DFT results

1. TlMnO₂ [P1̄]: DFT-r2SCAN atomic volume 17.9 Å3/atom
2. Ca₂Ga₂Al [C2/m]: DFT-r2SCAN atomic volume 23.4 Å3/atom
3. Sc₆As₂PSe₃ [C2/m], ε_[100] = +1.2%, uniaxial: HSE03 atomic volume 20.0 Å3/atom
4. K₂CdSnTeSeS₂ [Cm]: DFT-HSE06 atomic volume 29.8 Å3/atom
5. ErSF [P4/nmm]: DFT-r2SCAN atomic volume 15.6 Å3/atom [observed: volume 15.94 Å³/atom (diffraction)]
6. Pt₃Ge₅ [Pmn2₁]: DFT-r2SCAN atomic volume 18.1 Å3/atom
7. CeMnH₅ [Cmcm]: DFT-r2SCAN atomic volume 8.5 Å3/atom
8. Mg16In7SbP8N32 [Cm]: r2SCANh atomic volume 11.9 Å3/atom
9. LuMoO₄Br [P1̄], ε_[001] = +1.6%, uniaxial: DFT-PBEsol atomic volume 17.1 Å3/atom
10. LaCrPO₆ [Cc]: r2SCAN+U atomic volume 11.6 Å3/atom
11. TaNbW₄Mo₂ [P4̄m2]: DFT-PBEsol atomic volume 16.0 Å3/atom
12. LaRhAsO [P4/nmm]: r2SCAN+rVV10 atomic volume 18.0 Å3/atom